hybrid DFT (HSE06) run on cubic barium hexafluorosilicate (#225), (001) plane strained biaxially by +4.5%, remaining dimensions unchanged finished: theoretical direct gap Eg,dir = 8.580 eV
HSE06+D3 run on ZrPt2Se6 (C2/m) finished: theoretical direct gap Eg,dir = 1.202 eV, hole effective mass (harmonic mean over directions) = 0.457 m_e
DSH+SOC run on rhombohedral LuInSe₂ (#160) finished: theoretical direct gap Eg,dir = 2.334 eV
hybrid DFT (HSE06) run on rhombohedral Na₂BaBe₂F₈ (#166) finished: theoretical direct gap Eg,dir = 9.159 eV
LMBJ run on cubic magnesium peroxide finished: theoretical direct gap Eg,dir = 7.056 eV; vs observed: MgO2 (Pa-3): optical gap 4.41 eV (nanostructure, UV-Vis absorption)
SG4 run on tetragonal K₂HgSnSe₄ (#121), (001) plane strained biaxially by +3%, remaining dimensions unchanged finished: theoretical direct gap Eg,dir = 1.577 eV
hybrid DFT (HSE06) run on triclinic InAu₃O₆ (#2) finished: theoretical direct gap Eg,dir = 2.652 eV
DFT (r2SCAN) run on trigonal RbCdBiBr₆ (#149), in the CsCdBiBr₆ lattice finished: theoretical direct gap Eg,dir = 4.004 eV
DFT (r2SCAN) run on monoclinic cesium tetraiodocadmate (#11) finished: theoretical direct gap Eg,dir = 3.371 eV
DD-r2SCANH run on zinc-blende beryllium oxide, under biaxial strain of -3% in the (001) plane finished: theoretical direct gap Eg,dir = 11.78 eV; vs observed: unstrained BeO (wurtzite, P63mc): band gap 10.6 eV
PBE0 run on tetragonal lanthanum tantalate (#88) finished: theoretical direct gap Eg,dir = 7.299 eV
TASK run on tetragonal Rb₂SrSnS₄ (#121) finished: theoretical direct gap Eg,dir = 3.900 eV
DSH run on monoclinic C₅H₄Br₂OS₂ (#15), at 2 GPa finished: theoretical direct gap Eg,dir = 4.215 eV
PBEsol+D3(BJ) run on monoclinic C₁₃H₁₀N₄S₅ (#5) finished: theoretical direct gap Eg,dir = 0.523 eV
GW (G₀W₀@PBE) run on NaBaTiBiO6 (F-43m), +1% biaxial strain in the (001) plane finished: theoretical direct gap Eg,dir = 2.318 eV
hybrid DFT (HSE06) run on monoclinic Mg₂AgInSe₄ (#8) finished: theoretical direct gap Eg,dir = 1.140 eV